DFT results

[r²SCAN] GdRh2Si2 (I4/mmm): 5d-projected electron count per Gd site in the occupied bands = 2.2, occupied Gd 5d band center relative to the Fermi level = -2.99 eV, 4f-projected electron count per Gd site in the occupied bands = 7.1, occupied Gd 4f band center relative to the Fermi level = -5.24 eV, 4d-projected electron count per Rh site in the occupied bands = 8.3, occupied Rh 4d band center relative to the Fermi level = -3.46 eV
[r²SCAN] intermetallic MgPt2Al9 (#141): plasma frequency = 3.50 eV, rms band velocity at the Fermi level = 6.03 ×10⁵ m/s, resistivity–mean free path product (ρλ) = 25.6 ×10⁻¹⁶ Ω m², lowest plasma frequency ω_p = 3.16 eV, Drude plasma energy (maximum over directions) = 3.66 eV, ρ × λ (best axis) = 23.0 ×10⁻¹⁶ Ω m²
[r²SCAN] tantalum gold sulfide (Ta14AuS2) (#148): Ta 5d partial density of states at the Fermi level per eV per Ta atom = 0.71, Au 5d partial density of states at the Fermi level per eV per Au atom = 0.25, S 3p partial density of states at the Fermi level per eV per S atom = 0.068
[r2SCAN+D3(BJ)] C14H6Mn2O6 (P-1), at 1.5 GPa (remark: doubtful): electron effective mass = 6.01 mₑ
[r²SCAN] intermetallic Ag8CuNi (#65): longitudinal acoustic velocity (polycrystalline average) = 3.972 km s⁻¹, polycrystalline transverse sound velocity = 1.860 km s⁻¹, Debye temperature Θ_D from the average sound velocity = 247.5 K
[r2SCAN+rVV10] PtTeS/MoSeTe bilayer (remark: unreliable, as it has next to no gap): E_b = 17.5 meV Å⁻², d_int = 3.49 Å, interface dipole Δ = 0.490 eV
[r²SCAN] Ba24Zr3TcO31F (P4mm): average volume per atom = 20.9 Å^3/atom
[HSE06] Si3C (#164): frequency of the lowest Γ-point optical mode (negative values denote imaginary frequencies) = 89.25 cm^-1
[r2SCAN shifted to the HSE06 gap] Sr3Ca2Si2N6 (C2/c): refractive index in the long-wavelength limit = 2.15, ε_∞ = 4.63, RI at 589 nm = 2.24, birefringence Δn at long wavelengths = 0.042, birefringence value (Δn) at λ = 589 nm = 0.062, Abbe number (ν_d) = 17
[TM] niobium molybdenum nitride (NbMoN) (#129), (100) surface plane, 7.7 Å film (remark: doubtful: it includes the strain energy of another functional's geometry): surface energy σ = 3.51 J m-2
[HSE06] NaAlSe2 (I4/mcm): calculated smallest direct gap = 3.60 eV
[r2SCAN+rVV10] cubic SrF2(111) on tetragonal Ba2OTe(001), coincidence cell 2: work of separation W_sep = 0.313 J m-2, minimum interfacial distance = 2.81 Å, interface dipole Δ = -0.0664 eV
[r2SCAN+rVV10] Mn7SiO12 (#142): elastic stiffness constant C33 = 321 GPa, elastic stiffness constant C44 = 79.6 GPa, elastic stiffness constant C66 = 50.2 GPa
[r²SCAN] intermetallic Ca2Y2Rh3 (#166): average volume per atom = 22.9 Å^3/atom
[r²SCAN] strontium tin iridium oxide (Sr2SnIrO6) (#14): largest magnetic moment from the spin density integrated over an atomic sphere = 0.44 μB, stabilization energy of the best altermagnetic state over the best competing magnetic state = -9.0 meV per magnetic atom
[r²SCAN] Hf3GeO8 (#121): mass per unit volume = 9.43 g/cm^3, energy relative to competing phases = 12 meV atom⁻¹, cohesive energy of the solid = 7.11 eV atom⁻¹
[r²SCAN] intermetallic Ni6CuZn2 (#12) (remark: metallic, and in good metals electrons carry most of the heat): bulk modulus divided by modulus of rigidity = 2.40, longitudinal wave speed c_L = 5.69 km s⁻¹, transverse elastic wave velocity v_t = 2.94 km s⁻¹, average sound velocity = 3.30 km s⁻¹, Debye temperature (Θ_D) = 441 K, κ_ph,min = 1.3 W/m·K
[PBE0] baddeleyite-type hafnium oxide, C_O-Ca_Hf complex (remark: the host may rearrange around C_O–Ca_Hf(+1)): (+2/+1) thermodynamic transition level above the valence band edge = 3.41 eV, (+1/0) thermodynamic transition level above the valence band edge = 3.81 eV
[r²SCAN] Ca3Ga2N4 (C2/c), (100) surface: surface energy σ = 1.11 J m-2
[r2SCAN + spin-orbit coupling] Nb(S2)(P2S6) (#64) (remark: The undoped crystal's own electrons and holes change the coefficient by 10 μV/K or more up to 10¹⁸ per cm³ at 900 K, and the second set's often at heavier doping and lower temperature too. Those values hang on the gap, and on giving electrons and holes the same relaxation time. r2SCAN usually makes a gap too narrow. HSE06 gives these bands a gap of 2.25 eV; The holes are so heavy that they may hop rather than move in bands, which the calculation assumes): intrinsic carrier density at 900 K = 5.5e+16 cm^-3
[r²SCAN] K2Zn(H2P2O7)2·2H2O (#2): average volume per atom = 11.5 Å^3/atom; vs expt.: volume = 11.48 Å³/atom (292 K, diffraction)
[r2SCAN+U] rubidium uranate (Rb2UO4) (#139): calculated smallest direct gap = 2.51 eV
[r2SCAN shifted to the HSE06 gap] Tm5Ru2O12 (C2/m) (remark: 4f levels left out): calculated absorption edge offset above E_g = 0.13 eV, direct absorption onset at α = 10 μm⁻¹ = 2.64 eV, α_direct at λ = 589 nm = 0.00 per μm, ideal solar cell efficiency η (thickness L = 0.5 μm, direct absorption) = 12.9 %
[r²SCAN] intermetallic Y3Au3Bi4 (#220): E_g (r2SCAN, no SOC) = 0.58 eV
[r2SCAN+U] paramontroseite vanadium dioxide: electric field gradient (EFG) V_zz at vanadium nuclei = 7.77 ×10²¹ V/m², η of the EFG at V = 0.36, size of the V NMR quadrupolar coupling C_Q = 9.77 MHz, highest V NQR frequency = 2.07 MHz
[r2SCAN+rVV10, with HSE06's ε∞] Sr2Eu(PO4)2 (#166): static k value = 26.9
[HSE06] C16H12N2O4S (#2): calculated smallest direct gap = 3.53 eV, calculated E_g^SOC = 3.29 eV
[GGA-PBEsol] intermetallic Co4PdPt3 (#8): net spin moment = 1.13 μB/atom
[r2SCAN with HSE06 band edges] ZnS(001) covered by Pt (remark: this method failed a lab check: a barrier's change between two contacts on one III–V crystal; this method failed a lab check: a barrier's change between two nitrides or other such compounds on Si or Ge): n-type Schottky barrier height = 1.69 eV, p-type Schottky barrier height = 1.67 eV; vs expt.: Pt on ZnS: Schottky barrier for electrons = 1.84 eV (300 K)
[r2SCAN+rVV10] 1T-RhTe2 (P-3m1), (0001) surface: electron work function = 5.22 eV
[v2-sregTM] lutetium iodide (LuI3) (#176), +3.6% shear strain between [0001] and [11-20]: calculated E_g = 2.50 eV; vs expt.: unstrained LuI3 (R-3): band gap = 4.2 eV
[r²SCAN] BeSeO3·H2O (P212121), at 300 K: median speed of heat-carrying phonons = 2.5 km s⁻¹